DFT results

compound & symmetry & system & theory & remark & result & expt. \\
\hline
In0.8125Ga0.1875As0.875P0.125/InP on InP(001) & - & - & HSE06 + spin-orbit coupling & - & conduction band offset E$_{c}$(second layer) − E$_{c}$(first layer) 0.375 eV; valence band offset E$_{v}$(first layer) − E$_{v}$(second layer) 0.467 eV; calculated band gap E$_{g}$ of the first layer 0.542 eV; calculated band gap E$_{g}$ of the second layer 1.384 eV & - \\
tungstic oxide & P2$_{1}$/c & Ru$_\text{i}$ defect & r2SCAN with HSE06 band edges & further charges may be stable & charge-state transition level (4+/3+) referenced to the VBM 1.98 eV; charge-state transition level (4+/3+) under the CBM 1.11 eV; charge-state transition level (3+/2+) referenced to the VBM 2.44 eV; charge-state transition level (3+/2+) under the CBM 0.65 eV; charge-state transition level (2+/+) referenced to the VBM 3.02 eV; charge-state transition level (2+/+) under the CBM 0.06 eV & - \\
GaInTe$_{3}$ & Cmc2$_{1}$ & - & PBEsol+D3(BJ) & - & enthalpy of formation -0.20 eV per atom & - \\
zinc aluminum telluride & I$\bar{4}$ & Nd$_\text{Zn}$ defect, in the growth regime where the defect forms most readily & r2SCAN+rVV10 with HSE06 band edges & - & ΔE$_{f}$(q = +1) with the Fermi energy at the VBM 0.54 eV; ΔE$_{f}$(q = 0) with the Fermi energy at the VBM 2.30 eV; ΔE$_{f}$(q = -1) with the Fermi energy at the VBM 4.57 eV; ΔE$_{f}$(q = -2) with the Fermi energy at the VBM 7.51 eV & - \\
Zn$_{7}$Pd$_{2}$Sc$_{3}$ & R$\bar{3}$m & - & r2SCAN meta-GGA & - & imaginary part of the interband dielectric function at 3 eV 12; imaginary part of the interband dielectric function at 5 eV 7.1 & - \\
NiLaN$_{3}$ & Cmmm & - & r2SCAN meta-GGA & - & 400–700 nm absorption cross section per volume of a sphere in water in the small-particle limit 20 μm²/μm³; 700–1350 nm absorption cross section per volume of a sphere in water in the small-particle limit 8.3 μm²/μm³ & - \\
SnAu$_{2}$U & R$\bar{3}$m & +1.5% [1$\bar{1}$00] uniaxial strain & r2SCAN meta-GGA & - & magnetic moment 0.00 Bohr magnetons per atom & - \\
Na3Tl3NiBr8 & R-3m & - & r2SCAN+U+rVV10 & - & enthalpy of formation -1.18 eV per atom & - \\
a-Si$_{4}$N$_{2}$O$_{5}$ & - & Nb$_\text{Si}$ defect, averaged over sites & r2SCAN meta-GGA & the same calculation in HSE06 failed its lab check in oxides; a learned potential made the glass & charge-state transition level (+/0) referenced to the VBM 1.68 eV; charge-state transition level (0/−) referenced to the VBM 3.40 eV & - \\
SnAgYCa & F$\bar{4}$3m & - & r2SCAN meta-GGA & - & reflectance at 450 nm 53 %; reflectance at 550 nm 43 %; reflectance at 633 nm 46 %; reflectance at 650 nm 45 % & - \\
FeCo2B & Pnma & at 600 K & r2SCAN meta-GGA & - & median mean free path of heat carriers 12 nm; median velocity of the phonons responsible for heat conduction 3.3 km s⁻¹; median lifetime of heat-carrying phonons 3.4 ps & - \\
Sc$_{5}$Ge$_{2}$Te$_{2}$ & Cmce & - & r2SCAN meta-GGA & - & shear modulus of elasticity 44.7 GPa; Young's modulus (Y) 111 GPa; Poisson's coefficient ν 0.24; density ρ 5.25 g/cm³; bulk modulus of elasticity 71.1 GPa; universal elastic anisotropy index 0.18 & - \\
4H-SiC & P63mc & B on C's site next to interstitial F & HSE06 hybrid DFT & B_C–F_i(+4) may not be converged & metastable charge-state transition level (4+/3+) referenced to the VBM 0.79 eV; metastable charge-state transition level (4+/3+) under the CBM 2.35 eV & - \\
tetragonal titanium diantimonide (110)/B3 beryllium telluride (110) stack & - & - & r2SCAN+rVV10 & - & shortest distance across the interface 2.36 angstrom; interface dipole (ID) 0.209 eV & - \\
Mg0.25Zn0.75Te & P63mc & random alloy & r2SCAN+rVV10 & - & ΔE$_{mix}$ 12.5 meV per atom; regular-solution interaction parameter 0.134 eV per shared site; density ρ 5.16 g/cm³; V/V$_{Vegard}$ − 1 0.0 % & - \\
hafnium disulfide/WSTe bilayer & - & - & r2SCAN+rVV10 with HSE06 band edges & unreliable, as it has next to no gap; this method failed a lab check: barrier for holes & valence band offset E$_{v}$(bottom layer) − E$_{v}$(top layer) 1.690 eV & - \\
CsN$_{3}$H$_{8}$ & C222$_{1}$ & - & r2SCAN+rVV10 & - & Bader volume averaged over Cs sites 34.1 Å^3; Bader volume averaged over N sites 19.3 Å^3; Bader volume averaged over H sites 4.5 Å^3 & - \\
YPt2Sn & P63/mmc & (10-10) surface, ending in YPt2 over YPt2 & r2SCAN meta-GGA & - & workfunction 3.67 eV & - \\
RuZr$_{3}$ & Immm & - & r2SCAN meta-GGA & - & imaginary part of the interband dielectric function at 0.5 eV 58; imaginary part of the interband dielectric function at 0.75 eV 44; imaginary part of the interband dielectric function at 1 eV 41; imaginary part of the interband dielectric function at 1.25 eV 33; imaginary part of the interband dielectric function at 1.5 eV 29; imaginary part of the interband dielectric function at 2 eV 26 & - \\
chalcopyrite CdSiAs2 & I-42d & temperature: 300, grain: 50 & Boltzmann equation in PET-MAD, on a structure that the potential relaxed and DFT didn't & - & MLIP-BTE fraction of phonon thermal conductivity arising from intermode tunneling at 300 K 1.38 %; relative weight of the four-phonon channel in the scattering of phonons that carry heat, from MLIP-based Boltzmann transport at 300 K 12.3 %; thermal-conductivity-weighted median phonon mean free path at 300 K from the BTE with a machine-learning interatomic potential 243.2 nm; aa component of the lattice thermal conductivity tensor at 300 K (phonon Boltzmann equation, ML interatomic potential) 8.83 W/(m K); BTE-calculated LTC along the b axis at 300 K using a machine-learning force field (MLFF) 8.83 W/(m K); c-axis lattice thermal conductivity at 300 K from the Boltzmann transport equation with a machine-learned potential 8.31 W/(m K) & - \\
Ag$_{3}$AsSe$_{4}$ & Pmn2$_{1}$ & - & r2SCAN+rVV10 and r2SCAN & - & electron–LO-phonon coupling constant α$_{e}$ 0.208; electron polaron binding energy E$_{p}$ 3.2 meV; effective mass of the electron polaron 0.14 mₑ; Fröhlich polaron coupling constant for holes 0.607; hole polaron binding energy 9.3 meV; hole-polaron mass m$_{pol}$ 1.1 mₑ & - \\
Ba2Pt3AgBi4 & P-4m2 & - & r2SCAN+rVV10 & - & D(E$_{F}$) with spin-orbit interaction 0.43 per eV per atom & - \\
GaInMgSe$_{4}$ & I$\bar{4}$ & - & r2SCAN+rVV10 & without LO-TO splitting & highest optical phonon frequency at Γ 295 cm⁻¹ & - \\
Sc$_{2}$CaTeO$_{7}$ & Cmcm & - & r2SCAN meta-GGA & - & atomic volume 12.0 Å³/atom & - \\
AuNi$_{3}$ & P6$_{3}$/mmc & same cell size and shape as Ni$_{3}$In & MACE-MPA-0 (machine-learned potential) & - & elastic stiffness c44 50.26 GPa; Poisson's ratio (Voigt–Reuss–Hill average) 0.346; longitudinal acoustic velocity (polycrystalline average) 4.093 km s⁻¹; speed of sound (shear waves, polycrystal) 1.988 km s⁻¹; θ$_{D}$ from elastic constants 282.5 K & - \\
C15 cerium dialuminide & - & - & BLYP & - & compression modulus 57 GPa & bulk modulus 62 GPa (C15 Laves, powder, 298 K, Murnaghan fit below 15 GPa, helium medium, high-pressure XRD) \\
SrTi$_{3}$B$_{4}$O$_{12}$ & C2 & - & r2SCAN+U shifted to the HSE06 gap & - & refractive index n for 589 nm light polarised at 44° to the c axis 1.60; refractive index at 589 nm for light polarized along b 1.83; index of refraction at 21° to the a-axis for a wavelength of 589 nm 1.93 & - \\
SiGe & Imm2 & - & DFT (PBEsol) & without LO-TO splitting & highest optical phonon frequency at Γ 460 cm⁻¹ & Si0.5Ge0.5 (diamond-type random alloy, Fd-3m): highest zone-centre phonon 490 cm⁻¹ (film, 300 K, Raman scattering) \\
Ga$_{4}$CuIr$_{3}$Y$_{2}$ & P$\bar{4}$m2 & - & r2SCAN meta-GGA & - & nearest-neighbour Cu–Ga distance 2.47 angstrom; nearest-neighbour Ir–Ga distance 2.47 angstrom; nearest-neighbour Y–Ir distance 3.07 angstrom & - \\
SnMg$_{2}$GeO$_{6}$ & C2/m & - & DD-r2SCANH & - & calculated E$_{g}$ (direct) 5.596 eV & - \\
Ba$_{10}$Ge$_{7}$O$_{3}$ & P$\bar{6}$m2 & - & r2SCAN meta-GGA & - & reflection dip wavelength λ$_{dip}$ 720 nm; dip reflectance 25 % & - \\
BeGd$_{2}$B$_{2}$O$_{7}$ & P$\bar{4}$2$_{1}$m & - & r2SCAN meta-GGA & - & compression modulus 191 GPa & - \\